Calculated properties

We ran r2SCAN+rVV10 on magnesiochromite (MgCr2O4) and found that its maximum magnetic moment on an individual atom is 2.40 Bohr magnetons, its magnetisation μ0M is 0.00 T and its energy gain of the FM state over the most stable alternative spin configuration is -41 meV per magnetic atom. In the lab, MgCr2O4 (Fd-3m) shows an ordered moment of 2.63 μB (for Cr, 4.2 K).
We ran DFT-r2SCAN on Zr2Co3Ga [#166] and found that its maximum magnetic moment on an individual atom is 1.58 Bohr magnetons, its magnetisation μ0M is 0.00 T, its magnitude of the spin polarization at the Fermi level is 0.0 % and its energy gain of the FM state over the most stable alternative spin configuration is -5 meV per magnetic atom.
We ran DFT-r2SCAN on Ca3EuN2H2 [#166] (remark: the magnetic order is undecided) and found that its maximum magnetic moment on an individual atom is 6.35 Bohr magnetons, its magnetisation μ0M is 0.62 T, its magnitude of the spin polarization at the Fermi level is 74 % and its energy gain of the FM state over the most stable alternative spin configuration is 0.0 meV per magnetic atom.
When CoS [#136] is calculated with DFT-r2SCAN, the maximum magnetic moment on an individual atom is 2.12 Bohr magnetons, the magnetisation μ0M is 0.00 T and the energy gain of the FM state over the most stable alternative spin configuration is -202.5 meV per magnetic atom.
We ran r2SCAN+U on Ni3O4 [#12] and found that its maximum magnetic moment on an individual atom is 1.39 Bohr magnetons, its magnetisation μ0M is 0.68 T, its magnitude of the spin polarization at the Fermi level is 100 % and its energy gain of the FM state over the most stable alternative spin configuration is 23 meV per magnetic atom.
When Ba4CaPtIn2 [#69] is calculated with DFT-r2SCAN, the maximum magnetic moment on an individual atom is 0.39 Bohr magnetons, the magnetisation μ0M is 0.04 T, the magnitude of the spin polarization at the Fermi level is 37 % and the energy gain of the FM state over the most stable alternative spin configuration is 13 meV per magnetic atom.
We ran DFT-r2SCAN on CaFe4Sb12 [Im-3] and found that its maximum magnetic moment on an individual atom is 1.45 Bohr magnetons, its magnetisation μ0M is 0.00 T, its magnitude of the spin polarization at the Fermi level is 0.0 % and its energy gain of the FM state over the most stable alternative spin configuration is -46 meV per magnetic atom.
We ran DFT-PBE on LiMnCoGe [#216] and found that its maximum magnetic moment on an individual atom is 2.99 Bohr magnetons, its magnetisation μ0M is 0.74 T, its magnitude of the spin polarization at the Fermi level is 100 % and its energy gain of the FM state over the most stable alternative spin configuration is 115 meV per magnetic atom.
When RbMnF4 [#123] is calculated with r2SCAN+U, the maximum magnetic moment on an individual atom is 3.26 Bohr magnetons, the magnetisation μ0M is 0.00 T and the energy gain of the FM state over the most stable alternative spin configuration is -7 meV per magnetic atom. In experiments on RbMnF4 (P21/c), the ordered moment is 2.97 μB (for Mn, 1.5 K, neutron powder diffraction).
We ran DFT-r2SCAN on Ba2N [#162] and found that its maximum magnetic moment on an individual atom is 0.06 Bohr magnetons, its magnetisation μ0M is 0.04 T, its magnitude of the spin polarization at the Fermi level is 99 % and its energy gain of the FM state over the most stable alternative spin configuration is 192 meV per magnetic atom.
When TlCr3S5 [#12] is calculated with DFT-r2SCAN, the maximum magnetic moment on an individual atom is 2.76 Bohr magnetons, the magnetisation μ0M is 0.00 T and the energy gain of the FM state over the most stable alternative spin configuration is -15 meV per magnetic atom.
When NbSeBr [#160] is calculated with DFT-r2SCAN (remark: the magnetic order is undecided), the maximum magnetic moment on an individual atom is 0.46 Bohr magnetons, the magnetisation μ0M is 0.08 T and the energy gain of the FM state over the most stable alternative spin configuration is 0.0 meV per magnetic atom.
When Fe2VO5 [#36] is calculated with r2SCAN+U, the maximum magnetic moment on an individual atom is 3.91 Bohr magnetons, the magnetisation μ0M is 0.00 T and the energy gain of the FM state over the most stable alternative spin configuration is -97 meV per magnetic atom.
We ran r2SCAN+U on NiScV2O8 [#2] (remark: the magnetic order is undecided) and found that its maximum magnetic moment on an individual atom is 1.00 Bohr magnetons, its magnetisation μ0M is 0.00 T and its energy gain of the FM state over the most stable alternative spin configuration is -0.5 meV per magnetic atom.
We ran DFT-r2SCAN on VOsSi [#62] and found that its maximum magnetic moment on an individual atom is 1.24 Bohr magnetons, its magnetisation μ0M is 0.00 T, its magnitude of the spin polarization at the Fermi level is 0.0 % and its energy gain of the FM state over the most stable alternative spin configuration is -44 meV per magnetic atom.
We ran DFT-r2SCAN on TiMo [#227] and found that its maximum magnetic moment on an individual atom is 0.80 Bohr magnetons, its magnetisation μ0M is 0.37 T, its magnitude of the spin polarization at the Fermi level is 27 % and its energy gain of the FM state over the most stable alternative spin configuration is 11.6 meV per magnetic atom.
When spinel MnO2 is calculated with PBE+U, the maximum magnetic moment on an individual atom is 2.87 Bohr magnetons, the magnetisation μ0M is 1.00 T and the energy gain of the FM state over the most stable alternative spin configuration is 21 meV per magnetic atom. In the lab, MnO2 (rutile, P42/mnm) shows an ordered moment of 2.34 μB (for Mn, neutron scattering).
We ran DFT-r2SCAN on Mn6Fe3Ga [I41md] and found that its maximum magnetic moment on an individual atom is 3.79 Bohr magnetons and its energy gain of the FM state over the most stable alternative spin configuration is -103.9 meV per magnetic atom.
We ran DFT-r2SCAN on AuVS2 [R3m] and found that its maximum magnetic moment on an individual atom is 1.54 Bohr magnetons, its magnetisation μ0M is 0.00 T, its magnitude of the spin polarization at the Fermi level is 0.0 % and its energy gain of the FM state over the most stable alternative spin configuration is -196 meV per magnetic atom.
When U3Ir4Ge4 [#71] is calculated with DFT-r2SCAN, the maximum magnetic moment on an individual atom is 2.21 Bohr magnetons, the magnetisation μ0M is 0.00 T, the magnitude of the spin polarization at the Fermi level is 0.0 % and the energy gain of the FM state over the most stable alternative spin configuration is -31 meV per magnetic atom.
When TlReCl6 [#131] is calculated with r2SCAN+rVV10, the maximum magnetic moment on an individual atom is 1.24 Bohr magnetons, the magnetisation μ0M is 0.11 T, the magnitude of the spin polarization at the Fermi level is 100 % and the energy gain of the FM state over the most stable alternative spin configuration is 21.2 meV per magnetic atom.
We ran DFT-r2SCAN on BaCoO2 [#15] and found that its maximum magnetic moment on an individual atom is 2.19 Bohr magnetons, its magnetisation μ0M is 0.00 T and its energy gain of the FM state over the most stable alternative spin configuration is -117 meV per magnetic atom.
When BaFe2Ge2 [I4/mmm] is calculated with DFT-r2SCAN, the maximum magnetic moment on an individual atom is 2.77 Bohr magnetons, the magnetisation μ0M is 0.00 T, the magnitude of the spin polarization at the Fermi level is 0.0 % and the energy gain of the FM state over the most stable alternative spin configuration is -96.6 meV per magnetic atom.
We ran DFT-PBEsol on LaMnH9 [#187] and found that its maximum magnetic moment on an individual atom is 0.44 Bohr magnetons, its magnetisation μ0M is 0.13 T, its magnitude of the spin polarization at the Fermi level is 34 % and its energy gain of the FM state over the most stable alternative spin configuration is 35 meV per magnetic atom.
When LiAgFe2Te4 [Pm] is calculated with DFT-r2SCAN, the maximum magnetic moment on an individual atom is 3.45 Bohr magnetons, the magnetisation μ0M is 0.00 T and the energy gain of the FM state over the most stable alternative spin configuration is -383 meV per magnetic atom.
When ScZrBi [#59] is calculated with DFT-PBE, the maximum magnetic moment on an individual atom is 0.28 Bohr magnetons, the magnetisation μ0M is 0.00 T, the magnitude of the spin polarization at the Fermi level is 0.0 % and the energy gain of the FM state over the most stable alternative spin configuration is -1 meV per magnetic atom.
We ran DFT-r2SCAN on PaNiSi [P-6m2] and found that its maximum magnetic moment on an individual atom is 0.36 Bohr magnetons, its magnetisation μ0M is 0.14 T, its magnitude of the spin polarization at the Fermi level is 23 % and its energy gain of the FM state over the most stable alternative spin configuration is 8 meV per magnetic atom.
We ran DFT-r2SCAN on Mn2S6O21 [#146] and found that its maximum magnetic moment on an individual atom is 4.25 Bohr magnetons, its magnetisation μ0M is 0.21 T and its energy gain of the FM state over the most stable alternative spin configuration is 3 meV per magnetic atom.
When Ba3Gd2Sc2O9 [#146] is calculated with DFT-PBE, the maximum magnetic moment on an individual atom is 6.75 Bohr magnetons and the magnetisation μ0M is 0.00 T.
We ran r2SCAN+U on FeRuTa2O8 [#44] and found that its maximum magnetic moment on an individual atom is 3.94 Bohr magnetons, its magnetisation μ0M is 0.00 T and its energy gain of the FM state over the most stable alternative spin configuration is -60 meV per magnetic atom.
We ran DFT-r2SCAN on UHfTa2C4 [P63/mmc] (remark: the magnetic order is undecided) and found that its maximum magnetic moment on an individual atom is 1.15 Bohr magnetons, its magnetisation μ0M is 0.00 T, its magnitude of the spin polarization at the Fermi level is 0.0 % and its energy gain of the FM state over the most stable alternative spin configuration is 0.0 meV per magnetic atom.
We ran r2SCAN+U on NiTcO3 [R-3] and found that its maximum magnetic moment on an individual atom is 1.65 Bohr magnetons and its magnetisation μ0M is 0.44 T.